According to LAK, orthorhombic Ta-Pt-Pd compound Ta₂PtPd (Cmmm, orthorhombic) (under biaxial strain of +0.5% in the (001) plane) has a V/N of 16.9 Å^3/atom.
According to SCAN+rVV10, cubic Li-Zr-Pt-Ga compound LiZrPtGa (F-43m, cubic) (under biaxial strain of +4.5% in the (001) plane) has a V/N of 16.0 Å^3/atom.
At the hybrid DFT (HSE06) level, Mg4IrAgGe2 (P-6m2) shows a V/N of 18.2 Å^3/atom.
According to MS-B86bl, theta-alumina (-1% axial strain in the [010] direction) has a V/N of 9.5 Å^3/atom. Experimentally, unstrained Al2O3 (C2/m) has a volume of 9.37 Å³/atom (diffraction).